With DFT-r2SCAN, we obtain for Sn6PdBa (space group P4/mmm) an energy above hull of 135 meV/atom, a cohesive energy of 3.50 eV/atom, a states at Fermi level of 0.54 per eV per atom, an unenhanced Sommerfeld coefficient of 10.16 mJ/(mol K²), a density of 6.81 g/cm³ and a formation energy with spin-orbit coupling of -0.283 eV/atom.
Calculations on Sn2NbSSe5 (space group P3m1) with PBEsol+DMFT yield an electronic heat capacity coefficient γ of 8.982 mJ/(mol K²).
Calculations on Ni3Ca3Si2 (space group Pnma) with DFT-r2SCAN yield an energy above hull of 0.0 meV/atom, a cohesive energy of 4.21 eV/atom, a states at Fermi level of 0.53 per eV per atom, an unenhanced Sommerfeld coefficient of 9.92 mJ/(mol K²) and a density of 3.59 g/cm³.
Calculations on TiMoN2 (space group P-6) with PBEsol+DMFT yield an electronic heat capacity coefficient γ of 2.076 mJ/(mol K²).
Calculations on Ga2CoY (space group Pnma) with DFT-r2SCAN yield an energy above hull of 94 meV/atom, a cohesive energy of 4.12 eV/atom, a states at Fermi level of 0.52 per eV per atom, an unenhanced Sommerfeld coefficient of 4.96 mJ/(mol K²) and a density of 6.98 g/cm³.
Calculations on perovskite potassium magnesium fluoride (KMgF3) with DFT-PBEsol yield a mean linear thermal expansion coefficient at 300 K of 18.47 10⁻⁶/K, a mean Grüneisen parameter at 300 K of 1.429, a heat capacity at constant pressure at 300 K of 110.60 J/(mol K) and an entropy at 298.15 K of 123.90 J/(mol K). Measurements on KMgF3 (Pm-3m) find a Grüneisen parameter of 1.6.
With PBEsol+DMFT, we obtain for Cu3Pd2NiP6 (space group R-3) an electronic heat capacity coefficient γ of 10.97 mJ/(mol K²).
Calculations on Ir3CoZr2Si4 (space group P-4m2) with DFT-r2SCAN yield an energy above hull of 54 meV/atom, a cohesive energy of 6.52 eV/atom, a states at Fermi level of 0.44 per eV per atom, an unenhanced Sommerfeld coefficient of 10.4 mJ/(mol K²), a density of 10.14 g/cm³ and a formation energy with spin-orbit coupling of -0.907 eV/atom.
With r²SCAN+rVV10, we obtain for a-Ge21Se68Te11 (remark: a learned potential made the glass) a vibrational entropy at 300 K of 5.08 k_B per atom and a zero-point energy of 26.4 meV/atom.
Calculations on Pd3Sr3Sb (space group Cmcm) with DFT-r2SCAN yield an energy above hull of 121 meV/atom, a cohesive energy of 3.64 eV/atom, a states at Fermi level of 0.62 per eV per atom, an unenhanced Sommerfeld coefficient of 10.22 mJ/(mol K²), a density of 6.39 g/cm³ and a formation energy with spin-orbit coupling of -0.750 eV/atom.
With DFT-r2SCAN, we obtain for B18Co19Fe63 amorphous alloy (remark: a learned potential made the glass) a vibrational entropy at 300 K of 3.05 k_B per atom and a zero-point energy of 47.3 meV/atom.
Calculations on Ba2Mn3Sb2O2 (space group I4/mmm) with DFT-r2SCAN yield an energy above hull of 9 meV/atom, a cohesive energy of 4.22 eV/atom, a states at Fermi level of 0.16 per eV per atom, an unenhanced Sommerfeld coefficient of 3.42 mJ/(mol K²), a density of 6.02 g/cm³ and a formation energy with spin-orbit coupling of -1.495 eV/atom.
Calculations on C40 tantalum disilicide (TaSi2) with DFT-r2SCAN yield a volume at 300 K of 14.53 Å³/atom, a density at 300 K of 9.03 g/cm³, a static bulk modulus of 194 GPa, a bulk modulus at 0 K of 191 GPa, a bulk modulus at 300 K of 188 GPa and a heat capacity at constant pressure at 300 K of 66.6 J/(mol K). Experiment gives it a volume of 14.47 Å³/atom (diffraction), a density of 9.1 g/cm³ (ceramic, 298 K), a bulk modulus of 192.5 GPa (295 K, resonant ultrasound spectroscopy) and a heat capacity of 65.34 J/(mol K) (298.15 K).
With PBEsol+DMFT, we obtain for Mo2SiGe (space group Amm2) an electronic heat capacity coefficient γ of 6.092 mJ/(mol K²).
Calculations on SrCaPd2 (space group Amm2) with DFT-r2SCAN yield an energy above hull of 16 meV/atom, a cohesive energy of 3.64 eV/atom, a states at Fermi level of 0.29 per eV per atom, an unenhanced Sommerfeld coefficient of 2.76 mJ/(mol K²) and a density of 5.61 g/cm³.
With r²SCAN+rVV10, we obtain for CoNiS4 (space group P2/m) an energy above hull of 97 meV/atom, a cohesive energy of 4.09 eV/atom, a states at Fermi level of 0.26 per eV per atom, an unenhanced Sommerfeld coefficient of 3.72 mJ/(mol K²) and a density of 4.51 g/cm³.
With PBEsol+DMFT, we obtain for AgCo4 (space group Immm) an electronic heat capacity coefficient γ of 104.45 mJ/(mol K²).
Calculations on Zn-doped Co3Sn2 (Zn on 2/8 Sn sites) with DFT-r2SCAN yield a volume change on forming from the elements of -8.26 %, a heat of formation of 0.0552 eV/atom and an energy above competing phases of 0.070 eV/atom.
Calculations on Pd2Mg (space group Pnma) with DFT-r2SCAN yield an energy above hull of 0.0 meV/atom, a cohesive energy of 3.89 eV/atom, a states at Fermi level of 0.20 per eV per atom, an unenhanced Sommerfeld coefficient of 1.41 mJ/(mol K²) and a density of 8.58 g/cm³.
Calculations on NbZrSe4 (space group P2/m) with r²SCAN+rVV10 yield an energy above hull of 59 meV/atom, a cohesive energy of 5.16 eV/atom, a states at Fermi level of 0.41 per eV per atom, an unenhanced Sommerfeld coefficient of 5.76 mJ/(mol K²) and a density of 5.86 g/cm³.
Calculations on a thin film exposing the (001) face of SnTaTi (roughly 7 Å in thickness, outermost Sn sites occupied by Al) with PBEsol+DMFT yield an electronic heat capacity coefficient γ of 14.715 mJ/(mol K²).
With PBEsol+DMFT, we obtain for Mo3GeSi5 (space group I4mm) (+2% equibiaxial strain in (110), other strain components zero) an electronic heat capacity coefficient γ of 1.935 mJ/(mol K²).
Calculations on TiK2H5 (space group P4/mmm) (in the K2CrH5 lattice) with PBEsol+DMFT yield an electronic heat capacity coefficient γ of 19.696 mJ/(mol K²).
Calculations on cotunnite-type PbBr2 (space group Pnma) (at 2 GPa) with DFT-r2SCAN yield a lowest optical phonon at the zone centre (negative if imaginary) of 23.47 cm⁻¹, a mean linear thermal expansion coefficient at 300 K of 20.08 10⁻⁶/K, a mean Grüneisen parameter at 300 K of 1.518, a heat capacity at constant pressure at 300 K of 75.63 J/(mol K) and an entropy at 298.15 K of 151.14 J/(mol K). In experiments on PbBr2 (Pnma) at ambient pressure, the heat capacity is 80.1 J/(mol K) (298 K) and the standard entropy is 161.1 J/(mol K) (298 K).